With r2SCAN+rVV10 with HSE06 band edges, we obtain for rhombohedral Bi2Se3(0001) with a MAX-phase Ti2AlN(0001) overlayer (remark: this method failed a lab check: a barrier's change between two metals on one substrate) an E_F − E_v at the interface of 1.04 eV.
Calculations on the Li3Ti7Ir7Cu3Ga3Sb4 (3-1-21) surface [R3, No. 146] with r²SCAN yield a surface energy per unit area of 1.55 J/m².
Calculations on a neutral barium vacancy in BaNbAs [P4/nmm, No. 129] (24-atom simulation cell) with MS-PBEl yield an electronic density of states near the Fermi level (within about 0.4 eV) of 0.453 states/eV per atom.
With r²SCAN, we obtain for SrRhPdAl5 [Imm2, No. 44] a resistivity–mean free path product along the worst axis of 19.8 ×10⁻¹⁶ Ω m².
With SevenNet-l3i5 (machine-learned potential), we obtain for ScAl2GaN4 [Cmmm] an enthalpy of formation of -1.03 eV atom⁻¹.
Calculations on zinc-blende AlAs [F-43m] with SCAN yield a V/N of 22.8 Å3/atom. Experimentally, it has a volume of 22.67 Å³/atom (diffraction).
With r²SCAN, we obtain for HfZnGa [C2/m, No. 12] a zz component of the Hf electric-field-gradient tensor in its principal axis system of -18.0 ×10²¹ V/m², a η of the EFG at Hf of 0.09, a magnitude of the Hf quadrupole coupling constant of 1468 MHz, a highest pure quadrupole resonance frequency of hafnium of 314 MHz, a zz component of the Zn electric-field-gradient tensor in its principal axis system of 2.65 ×10²¹ V/m² and a η of the EFG at Zn of 0.54.
With r²SCAN, we obtain for V3Fe5 [Cmmm] an optical reflectivity R at 450 nm of 53 %, an optical reflectivity R at 550 nm of 52 %, an optical reflectivity R at 633 nm of 51 % and an optical reflectivity R at 650 nm of 51 %.
With r²SCAN, we obtain for Ti2ZnC MAX phase an elastic stiffness C11 of 293 GPa, an elastic stiffness C12 of 82.4 GPa, an elastic stiffness C13 of 55.5 GPa, an elastic stiffness C33 of 233 GPa and an elastic stiffness C44 of 46.2 GPa.
With r2SCAN+rVV10, we obtain for ScSnSbS5 [C2/m] a ρ of 3.94 g/cm³, an energy above the convex hull of competing phases of 44 meV per atom and an energy of cohesion of 4.18 eV atom⁻¹.
With r²SCAN, we obtain for ScCo4Cu [F-43m, No. 216] a lightness (L*) of 82, an a* of 2, a color parameter b* of 6 and a colour coordinate C* (CIELAB) of 6.
With r²SCAN, we obtain for silicon(IV) oxide [C2, No. 5] an a-axis length of 7.602 angstrom, a lattice constant b of 11.96 angstrom, a c lattice constant of 4.913 angstrom, a ρ of 1.954 g/cm³, an average nearest-neighbor distance of 1.612 angstrom and a conventional-cell β of 113.8 °. Experiment gives SiO2 (amorphous, fused quartz) a density of 2200 kg/m³, or 2.2 g/cm³ (298 K).